{"formula": "La3InTe6", "sg": "No. 58", "xc": "r²SCAN+rVV10", "bulk modulus [GPa]": 51}
{"formula": "MgZnAl", "sg": "No. 189", "xc": "r2SCAN", "bulk modulus [GPa]": 68}
{"formula": "Mg3Au8", "sg": "No. 12", "xc": "r2SCAN", "bulk modulus [GPa]": 123}
{"formula": "CsBiSTe", "sg": "No. 160", "xc": "PET-OMat-S (machine-learned potential)", "bulk modulus [GPa]": 28}
{"formula": "Ba2CdF6", "sg": "No. 164", "xc": "SevenNet-0+D3(BJ) (machine-learned potential)", "bulk modulus [GPa]": 65}
{"formula": "Zr3Fe2Si4", "sg": "No. 12", "xc": "r2SCAN", "bulk modulus [GPa]": 146}
{"formula": "potassium silicide (KSi)", "sg": "No. 218", "xc": "r2SCAN", "bulk modulus [GPa]": 18}
{"formula": "HgCdTeSe", "sg": "No. 160", "xc": "r²SCAN+rVV10", "bulk modulus [GPa]": 48}
{"formula": "PdAu4", "sg": "No. 166", "xc": "r2SCAN", "bulk modulus [GPa]": 160}
{"formula": "monoclinic magnesium tungstate", "measured": "bulk modulus 160 GPa (wolframite, powder, high-pressure x-ray diffraction)", "xc": "LDA", "bulk modulus [GPa]": 157}
{"formula": "ScHf3N", "sg": "No. 31", "xc": "r2SCAN", "bulk modulus [GPa]": 120}
{"formula": "HoRu2Si2", "sg": "No. 139", "xc": "r2SCAN", "bulk modulus [GPa]": 165}